Computed values

[HSE06] Bi₂SeS₂ (space group #166): theoretical band gap = 1.35 eV
[HSE06] CsAg₂TlSe₂ (space group #164): theoretical band gap = 0.97 eV
[HSE06] Na₃LaNd₂Te₆ (space group #12) (remark: 4f levels left out): theoretical band gap = 1.83 eV
[r2SCAN] ScMgAg (space group #107): theoretical band gap = 0.00 eV
[HISS] ErV2Ga4 (space group I4/mmm): theoretical band gap = 0.00 eV
[HSEsol] PNO (space group #24), -2% biaxial strain in the (010) plane: theoretical band gap = 6.51 eV
[GW (G0W0@r²SCAN)] Cs₂S₃ (space group #36): theoretical band gap = 3.39 eV
[HSE06] Ba2LaGaS5 (space group P-1): theoretical band gap = 3.14 eV
[r2SCAN] WRuRhPt (space group #47): theoretical band gap = 0.00 eV
[HSE06] La₂Si₃O₉ (space group #12): theoretical band gap = 6.39 eV
[r2SCAN] MgInBr3 (space group Pnma), (010) surface, 7.8 Å film: theoretical band gap = 3.53 eV
[HSE06] Ba₄TeSe₃ (space group #139): theoretical band gap = 2.61 eV
[HSE06] Cs₂Li₂US₄ (space group #12): theoretical band gap = 2.63 eV
[HSE06] B₅Al₃P₅As₃ (space group #156): theoretical band gap = 0.49 eV
[r2SCAN] TiTaN (space group #123): theoretical band gap = 0.00 eV
[HSE06] Ag2Zn4AlGaSe8 (space group Amm2): theoretical band gap = 1.97 eV
[HSE06] L12 Ni₃Pd: theoretical band gap = 0.00 eV
[r2SCAN] Zr₄PdCu₃ (space group #8): theoretical band gap = 0.00 eV
[an optimally tuned hybrid with r²SCAN's spin-orbit coupling] Be₅Zn₇P₈ (space group #115): theoretical band gap = 1.55 eV
[HSE06] K₂S₃O₁₀ (space group #2): theoretical band gap = 7.33 eV
[r2SCAN] Pb2SSe (space group Fmmm), (010) surface, 15.0 Å film: theoretical band gap = 1.07 eV; vs measured: bulk PbS0.5Se0.5 (alloy, Fm-3m): band gap 0.33 eV (300 K)
[OFR2] MgZnO₂ (space group #141): theoretical band gap = 1.95 eV; vs measured: Mg0.5Zn0.5O (alloy): band gap 4.5 eV (film, metastable solid solution)
[HISS] C15 NbCr₂, +0.5% biaxial strain in the (001) plane: theoretical band gap = 0.00 eV
[HSE06] ZnGeP₂ (space group #115): theoretical band gap = 0.97 eV; vs measured: ZnGeP2 (chalcopyrite, I-42d): band gap 2.2 eV (0 K, direct)
[HSE06] CsKPdGe₂ (space group #187), +2% biaxial strain in the (10-10) plane, other dimensions held: theoretical band gap = 0.88 eV
[r²SCAN+U] Cu₂PdO₃ (space group #66): theoretical band gap = 1.32 eV
[r2SCAN] PaP₂ (space group #129): theoretical band gap = 0.00 eV
[PBEsol] UPdCu₄ (space group #216): theoretical band gap = 0.16 eV
[HSE06] InSbSe (space group Pnma): theoretical band gap = 1.58 eV
[HSEsol] Ba₂Sb₂Te₅ (space group #19), no spin: theoretical band gap = 0.99 eV
[HSE06] NiPdPt2 (space group R-3m): theoretical band gap = 0.00 eV
[HSE06] K₆Ta₃Nb₃O₁₂(BO₃)₄ (space group #26): theoretical band gap = 3.78 eV